rhombohedral ZnSiO3 [R3c] / SevenNet-0 (machine-learned potential) / formation energy: -2.03 eV per atom; vs experiment: ZnSiO3 (phase not stated): formation enthalpy = -1260 kJ/mol (298 K)
IrRh3 [Pm-3m] / DFT-HSE06 / formation energy: -0.03 eV per atom
orthorhombic CuInSeS [I2_12_12_1] / DFT-r2SCAN / formation energy: -0.59 eV per atom
monoclinic In3GaTeS3 [Pm] / MS-PBEl (remark: doubtful: it includes the strain energy of another functional's geometry) / formation energy: -0.39 eV per atom
monoclinic Ag2HgSiSe3S [Cm] / DFT-HSE06 / formation energy: -0.38 eV per atom
orthorhombic Ir6ZnGa5 [Immm] / DFT-r2SCAN / formation energy: -0.45 eV per atom
tetragonal NiSi3P4 [I-42m] / DFT-r2SCAN / formation energy: -0.29 eV per atom
ZrB12 [Fm-3m] / r²SCAN+rVV10 / formation energy: -0.23 eV per atom
orthorhombic HfZr3CN2 [Imm2] / DFT-r2SCAN / formation energy: -1.43 eV per atom
Heusler Co2MnGe / PBE0 / formation energy: -0.20 eV per atom; vs experiment: formation enthalpy = -127 kJ/mol (at 298 K, by direct synthesis calorimetry)
tetragonal Ti3ZnIn2 [P4/mmm] / DFT-r2SCAN / formation energy: -0.26 eV per atom
orthorhombic Cs2PdClBr3 [Amm2] / DFT-PBEsol / formation energy: -1.37 eV per atom